Calculations on electrons as charge carriers in KPt2Se3 [#166] with HSE06 + spin-orbit coupling yield a Seebeck coefficient S at T = 600 K and doping concentration 1e+18 cm⁻³ of -559 uV/K, a Seebeck coefficient S at T = 600 K and doping concentration 1e+19 cm⁻³ of -362 uV/K, a Seebeck coefficient S at T = 600 K and doping concentration 1e+20 cm⁻³ of -177 uV/K and a Seebeck coefficient S at T = 600 K and doping concentration 1e+21 cm⁻³ of -53 uV/K.
With DFT (r2SCAN), we obtain for Cu2ZrSe2S [C2/m] a modulus of rigidity of 23.9 GPa, a modulus of elasticity in tension of 62.6 GPa, a Poisson ratio of 0.31, a calculated density of 5.50 g/cm³, a bulk modulus B of 50.3 GPa and a Ranganathan–Ostoja-Starzewski anisotropy index of 0.79.
With r2SCAN+rVV10, we obtain for C10H11ClN3O4P [#2] a number of 2p electrons per carbon atom in filled states of 2.8, a DOS-weighted average of E − E_VBM over occupied C 2p states of -5.25 eV, a number of 1s electrons per hydrogen atom in filled states of 0.6, a DOS-weighted average of E − E_VBM over occupied H 1s states of -5.71 eV, a number of 3p electrons per phosphorus atom in filled states of 1.2 and a DOS-weighted average of E − E_VBM over occupied P 3p states of -6.47 eV.
Calculations on TiIrCu [I4mm] with MACE-MPA-0 (machine-learned potential) (remark: doubtful: the cell is unstable against strain in DFT) yield a C11 of 176.4 GPa, a C12 of 193.2 GPa, a C13 of 120.6 GPa, a C33 of 298.2 GPa and a C44 of 89.84 GPa.
With DFT (r2SCAN), we obtain for CaCo2B2 [I4/mmm] a magnitude of CQ(Co) of 25.7 MHz, a position of the highest-frequency peak in the cobalt NQR spectrum of 5.51 MHz, a main component Vzz of the EFG tensor at B of 1.22 ×10²¹ V/m², an asymmetry parameter η of the B EFG tensor of 0.00, a magnitude of CQ(B) of 1.20 MHz and a position of the highest-frequency peak in the boron NQR spectrum of 0.599 MHz.
Calculations on Sr2Ca6Ir [#225] with DFT (r2SCAN) yield a real part ε1 of the complex permittivity for 633 nm light of -5.6 and an imaginary part of the dielectric function at 633 nm of 6.0.
With r2SCAN+U, we obtain for KNaCuSi4O10 [#2] a number of 3p electrons per potassium atom in filled states of 6.0, a DOS-weighted average of E − E_VBM over occupied K 3p states of -11.87 eV, a number of 3d electrons per copper atom in filled states of 9.2, a DOS-weighted average of E − E_VBM over occupied Cu 3d states of -2.82 eV, a number of 3p electrons per silicon atom in filled states of 0.9 and a DOS-weighted average of E − E_VBM over occupied Si 3p states of -5.21 eV.
Calculations on TiW3(PO4)6 [#1] with r2SCAN+U yield a modulus of rigidity of 37.2 GPa, a modulus of elasticity in tension of 90.1 GPa, a Poisson ratio of 0.21, a calculated density of 4.14 g/cm³, a bulk modulus B of 50.7 GPa and a Ranganathan–Ostoja-Starzewski anisotropy index of 2.7.
Calculations on YTi(PO4)2 [#5] with r2SCAN+U yield a formation energy of -3.10 eV/atom.
Calculations on Tl3Sn2TaSe6 [#12] with r2SCAN+rVV10 yield a cell volume per atom of 27.2 Å³ per atom.
Calculations on Al vacancy (Va_Al) diffusion in ordered Ga0.25Al0.75Sb [#215] (ion charge: 3, path: the easiest) with r2SCAN+rVV10 on a learned potential's paths yield a migration energy of 1.71 eV.
With DFT (r2SCAN), we obtain for AgCu2VSe4 [P-42m] (remark: signs depend on the cell's orientation) a r63 (electronic contribution) of 0.13 pm/V and a r41 (electronic contribution) of 0.14 pm/V.
With r2SCAN+rVV10 with HSE06 band edges, we obtain for the Ca3WO6(10-1) (P21/c)/Si(100) (Fd-3m) heterointerface, coincidence cell 3 a ΔEv (Ca3WO6 relative to Si) of -3.44 eV and a ΔEc (Ca3WO6 relative to Si) of 0.0641 eV.
Calculations on a sheet of SrTl2O2 [R-3m] (2 layers) with HSE06+D3 yield a cleavage energy Ecl of 0.25 J m⁻².
Calculations on alpha-magnesium nitride with DFT (r2SCAN) yield an electronic contribution to the dielectric constant of 4.88, an ionic contribution to the dielectric constant of 4.85, a RI of 2.21, a birefringence Δn of 0.000, an electronic zero-frequency reflectivity R(0) of 0.142 and an electronic polarizability of 8.25 Å³ per formula unit. As measured, Mg3N2 (Ia-3) has a refractive index of 2.3 (film, at 886 nm, spectroscopic ellipsometry).
Calculations on a vacant Ba site (Va_Ba) in tetragonal barium magnesium disilicate with r2SCAN with HSE06 band edges (remark: further charges may be stable) yield a ZPL (e⁻ capture at q = -1) of 3.86 eV, a structural relaxation energy after a defect of charge -1 captures an electron of 1.29 eV, an average phonon energy for electron capture in charge state -1 of 77 meV, a HR factor S, lower limit (e⁻ capture, charge state -1) of 16.8, a classical NMP barrier (e⁻ capture, initial charge state -1) of 1.28 eV and an Eem (radiative e⁻ capture, initial charge -1) of 2.57 eV.